Simulation summary

Crystal	Symmetry	Theory	Result	experimental value
sodium tetrahydroborate	R3m	DFT (r2SCAN)	crystallographic density D_x 1.05 g/cm³; energy above the lowest-energy combination of other phases 19 meV atom⁻¹; atomization energy per atom 3.13 eV per atom	NaBH4 (Fm-3m): density = 1074 kg/m³, or 1.074 g/cm³ (298 K)
Br₅Ga₂I₂K	P1	r2SCAN+rVV10	crystallographic density D_x 3.94 g/cm³; energy above the lowest-energy combination of other phases 16 meV atom⁻¹; atomization energy per atom 2.79 eV per atom	-
IrZn	P6̄m2	DFT (r2SCAN)	crystallographic density D_x 15.46 g/cm³; atomization energy per atom 4.52 eV per atom; density of states at the Fermi level 0.37 per eV per atom	-
BaBrF₅Pb₂	P4/nmm	DFT (r2SCAN)	crystallographic density D_x 6.99 g/cm³; energy above the lowest-energy combination of other phases -27 meV atom⁻¹; atomization energy per atom 4.39 eV per atom	-
Cs₂Pt₃Te₄	Fmmm	r2SCAN+rVV10	crystallographic density D_x 7.62 g/cm³; atomization energy per atom 4.05 eV per atom	-
BCoMo	Pnma	DFT-PBEsol	crystallographic density D_x 9.21 g/cm³; density of states at the Fermi level 0.30 per eV per atom	-
CCl₃Y₂	C2/m	r2SCAN+D4	crystallographic density D_x 3.39 g/cm³; energy above the lowest-energy combination of other phases 43 meV atom⁻¹	-
lonsdaleite (C)	P63/mmc	DFT (r2SCAN)	crystallographic density D_x 3.518 g/cm³; mean NN distance 1.538 Å; a-axis lattice constant 2.505 Å; c lattice constant 4.172 Å; mean distance between the carbon site and the 4 closest atoms 1.544 Å	a = 2.52, c = 4.12 Å (diffraction); C (phase not stated): density = 3.5 g/cm³ (293 K, higher of two allotrope values)
As₂Sc₂Se₂Zr	C2/m	r2SCAN+rVV10	crystallographic density D_x 4.96 g/cm³; energy above the lowest-energy combination of other phases 131 meV atom⁻¹; atomization energy per atom 5.22 eV per atom; density of states at the Fermi level 0.05 per eV per atom	-
AlLaSn	I4₁md	DFT (r2SCAN)	crystallographic density D_x 5.83 g/cm³; energy above the lowest-energy combination of other phases -9 meV atom⁻¹; atomization energy per atom 4.28 eV per atom; density of states at the Fermi level 0.14 per eV per atom	-
AlIrY	Pnma	DFT (r2SCAN)	crystallographic density D_x 8.93 g/cm³; atomization energy per atom 5.96 eV per atom; density of states at the Fermi level 0.55 per eV per atom	-
florenskyite (FePTi)	-	DFT (r2SCAN)	crystallographic density D_x 6.12 g/cm³; atomization energy per atom 5.22 eV per atom	-
LiRu₂Si₂Tc	I4/mmm	DFT (r2SCAN)	crystallographic density D_x 8.14 g/cm³; atomization energy per atom 5.36 eV per atom; density of states at the Fermi level 0.544 per eV per atom	-
I₂O₃Si₂	Cm	DFT-PBE	crystallographic density D_x 2.74 g/cm³; energy above the lowest-energy combination of other phases 40 meV atom⁻¹; atomization energy per atom 4.90 eV per atom	-
Ge₂MgY₂	P4/mbm	DFT (r2SCAN)	crystallographic density D_x 5.16 g/cm³; atomization energy per atom 4.42 eV per atom; density of states at the Fermi level 0.25 per eV per atom	-
Au₃KTe₂	P3̄m1	r2SCAN+rVV10	crystallographic density D_x 7.86 g/cm³; energy above the lowest-energy combination of other phases 75 meV atom⁻¹; atomization energy per atom 3.21 eV per atom	-